With PBEsol, we obtain for YNiSi (space group I41md) a density of 5.52 g/cm³, an energy above competing phases of 23 meV/atom and a states at Fermi level of 0.68 per eV per atom.
Calculations on C7H8N2O3S (space group P-1) with r²SCAN+rVV10 yield a volume of 9 Å³/atom. In the lab, it shows a volume of 9.94 Å³/atom (298 K, diffraction).
With r2SCAN, we obtain for MgHf2Zr (space group P4mm) a mean Bader charge (Mg) of 1.17 e, a mean Bader charge (Hf) of -0.31 e and a mean Bader charge (Zr) of -0.51 e.
With r²SCAN+rVV10, we obtain for F-43m ZnSe(100) on R-3m Ca2PI(10-14), fit 2 a work of separation of 0.656 J/m², a shortest distance across of 2.28 Å and an interface dipole of 1.03 eV.
With r²SCAN shifted to the HSE06 gap, we obtain for HgCdGeO4 (space group Cmcm) a theoretical onset above band gap of 0.69 eV, an onset of direct absorption at 10 per μm of 3.58 eV, a direct absorption at 589 nm of 0.00 per μm and an efficiency of an ideal solar cell 0.5 μm thick by direct absorption of 4.4 %.
Calculations on CsRbGeCl4 (space group I4mm) (under uniaxial strain of +2% in the [110] direction, other dimensions fixed) with HSE06 yield a lowest optical phonon at the zone centre (negative if imaginary) of -135.3 cm⁻¹.
With r2SCAN, we obtain for Nb12CrGa5C6 (space group Cm) a largest atomic moment of 1.99 μB, a magnetisation of 0.00 T, a size of the spin polarisation at Fermi level of 0.00 % and a lead of parallel spins over the best other order of -17 meV per magnetic atom.
With r2SCAN, we obtain for MnFeSi (space group P3m1) a plasma frequency of 1.22 eV, a rms Fermi velocity of 1.33 ×10⁵ m/s, a resistivity times mean free path of 47.3 ×10⁻¹⁶ Ω m², a lowest plasma frequency of 1.13 eV, a highest plasma frequency of 1.38 eV and a resistivity times mean free path along best axis of 36.4 ×10⁻¹⁶ Ω m².
Calculations on LaScTe3 (space group Pnma) with r²SCAN+rVV10 yield a formation energy of -1.6 eV/atom.
With r2SCAN, we obtain for Rh4Co (space group C2/m) a magnetic moment of 0.5 μB/atom.
Calculations on electrons as charge carriers in K2P2S6 (space group Immm) with r²SCAN with spin–orbit coupling yield a highest power factor over relaxation time (300 K) of 12 ×10¹⁰ W/(m K² s), a highest power factor over relaxation time (600 K) of 24 ×10¹⁰ W/(m K² s) and a highest power factor over relaxation time (900 K) of 30 ×10¹⁰ W/(m K² s).
Calculations on the 121Sb Mössbauer parameters of BiSb4S8 (space group F-43m) with r²SCAN+rVV10 yield an isomer shift against InSb (Sb) of -7.60 mm/s, a quadrupole coupling (Sb) of 1.69 mm/s, a field gradient Vzz (Sb) of -3.84 ×10²¹ V/m² and a field gradient's asymmetry (Sb) of 0.00.
Calculations on C18H16N2S4 (space group P2_1/c) with r²SCAN+rVV10 shifted to the HSE06 gap yield an onset of direct absorption at 1 per μm of 4.16 eV, a theoretical onset above band gap of 0.05 eV, an onset of direct absorption at 10 per μm of 4.17 eV, a direct absorption at 589 nm of 0.00 per μm and an efficiency of an ideal solar cell 0.5 μm thick by direct absorption of 0.0 %.
Calculations on Pd2InSe3 (space group P-3m1) with r2SCAN yield a mean Bader basin volume (Pd) of 17.6 Å³, a mean Bader basin volume (In) of 20.9 Å³ and a mean Bader basin volume (Se) of 23.7 Å³.
With r2SCAN, we obtain for orthorhombic MnNiSi a largest atomic moment of 3.15 μB, a magnetisation of 0.99 T, a size of the spin polarisation at Fermi level of 10 % and a lead of parallel spins over the best other order of 55 meV per magnetic atom. Measurements on it find a saturation moment per atom of 0.8733 μB (saturation magnetization).
With PBE+D3, we obtain for Hg7InS6Cl5 (space group P-1) a formation energy of -0.5 eV/atom.